Calculated properties

Crystal, Space group, System, experimental value, Theory, Remark, Result
Ag2SO4, I-42m, -, -, DFT (r2SCAN), -, principal EFG component V_zz at the Ag site 13.1 ×10²¹ V/m²; asymmetry parameter of the electric field gradient at Ag 0.00; principal EFG component V_zz at the S site 0.056 ×10²¹ V/m²; asymmetry parameter of the electric field gradient at S 0.00; magnitude of C_Q(S) 0.095 MHz; highest S NQR frequency 0.047 MHz
LiScVF6, P42nm, -, -, r²SCAN+U, -, electron density-of-states effective mass 6.9 m_0; effective conduction band density of states (300 K) 4.6e+20 cm^-3; CB1–CB2 separation within the CBM spin channel 0.00 eV; separation between the spin-up and spin-down conduction band minima 0.04 eV; m_h 48 m_0; hole density-of-states effective mass 13 m_0
Rb2Se2O7, C2/c, -, -, hybrid DFT (HSE06), -, calculated bandgap energy 5.37 eV
Sn3NiCo2Sc3, P-62m, -, -, DFT (r2SCAN), -, "normalized volume derivative of the magnetic moment, (V/M)(dM/dV) 2.03; bulk modulus (K) 109 GPa"
Ge5Si11, Cm, "Sn on the Ge site, lattice site 2a (0.87 0 0.06), growth environment most favourable for its incorporation", -, r²SCAN with HSE06 band edges, -, formation energy in the 0 charge state with the Fermi level at the valence band maximum 0.51 eV
Ga4CaAs4, P-3m1, -, -, DFT (r2SCAN), -, magnetic moment per atom 0.00 Bohr magnetons per atom
FeAgTlCl5, C2/c, -, -, r²SCAN+U+rVV10, -, c-axis hole effective mass 1.1 m_0; hole effective mass along the b axis 11 m_0; effective hole mass m_h along the reciprocal axis a* 22 m_0
Ga2In4Se5S, P3m1, -, -, HSE06+D3, doubtful: the cell may not be fully relaxed, m_h* (harmonic average over directions) 0.327 m_0
BaNi2P2O8, R-3, -, -, r²SCAN+U, -, effective mass of electrons in the (001) plane 34 m_0
PtPdCd2H8, C2/m, -, -, PET-MAD-S 1.6 (machine-learned potential), -, frequency of the lowest Γ-point optical mode (negative values denote imaginary frequencies) 44.77 cm⁻¹
Pt3Ni3Mn2, Pmmm, -, -, DFT (r2SCAN), -, Fermi-level density of states g(E_F) in the presence of SOC 0.54 per eV per atom; E_coh with spin-orbit coupling 4.84 eV per atom
bcc Mo(111)/cubic Li2Te(111) stack, -, -, -, r²SCAN+rVV10, -, shortest film–substrate distance 2.70 Å; interface dipole potential step ΔV 2.29 eV
C3H5ClN2O, P2_1/c, -, -, r²SCAN+rVV10, -, shear modulus 6.6 GPa; modulus of elasticity in tension 17.5 GPa; Poisson's ratio ν 0.34; mass per unit volume 1.65 g/cm³; bulk modulus (K) 17.1 GPa; elastic anisotropy (universal index) 3.2
As2P, C2/m, at 600 K, -, r²SCAN+rVV10, -, "median velocity of phonons carrying heat along the worst-conducting direction 1.1 km/s; median phonon lifetime (heat-carrying modes, minimum-κ direction) 16 ps"
P42/mnm MoO2(101) on Fm-3m Ca(110), -, -, -, r²SCAN+rVV10, -, ideal work of separation (W_sep) 3.42 J/m^2; shortest film–substrate distance 2.12 Å
Sn2V4CN, P-3m1, -, -, DFT (r2SCAN), -, average Bader volume of V 9.9 Å3; average Bader volume of Sn 23.6 Å3; average Bader volume of C 11.8 Å3; average Bader volume of N 10.7 Å3
HfZn2O4, Cmmm, -, -, PBE0, -, θ_D from the mean sound velocity 421.9 K
Bi2Mn2Ba, P-3m1, -, -, r²SCAN+rVV10, -, bulk modulus K 40 GPa
GaAg2CsF6, R-3, -, -, DFT (r2SCAN), -, 5p orbital population per Cs atom (occupied states) 5.9; occupied Cs 5p band centre relative to the VBM -6.32 eV; 4d orbital population per Ag atom (occupied states) 10; occupied Ag 4d band centre relative to the VBM -0.60 eV; 4s orbital population per Ga atom (occupied states) 0.4; occupied Ga 4s band centre relative to the VBM -6.57 eV
amorphous Hf58La23Si14Al5 oxynitride with 50% N, -, -, -, r²SCAN+rVV10, a learned potential made the glass, Cahill–Pohl κ_min at 300 K 0.87 W/mK; Cahill-Pohl minimum thermal conductivity at high temperature 0.97 W/mK; longitudinal speed of sound 4.86 km/s; transverse speed of sound 2.56 km/s
PdHf2P2, P6_3/mmc, -, -, DFT (r2SCAN), -, Hf 5d partial density of states at the Fermi level per eV per Hf atom 0.32; Pd 4d partial density of states at the Fermi level per eV per Pd atom 0.059; P 3p partial density of states at the Fermi level per eV per P atom 0.035
scheelite-type ZrSiO4, -, Mn on the Zr site, -, hybrid DFT (HSE06), -, double acceptor level (−/2−) above E_v 2.21 eV; double acceptor level (−/2−) below E_c 3.77 eV
calcite-type GaBO3, R-3c, -, -, DFT (r2SCAN), -, fixed-lattice dE_VBM/dT at 300 K 0.45 meV/K; ZPR_v at fixed lattice constants 391 meV; fixed-lattice ΔE_VBM(300 K) 461 meV
SiBr3, R-3, at 3 GPa, "SiBr3 (C2/m) at ambient pressure: volume 33.76 Å³/atom (173 K, diffraction)", r²SCAN+D3(BJ), -, volume 27.8 A^3/atom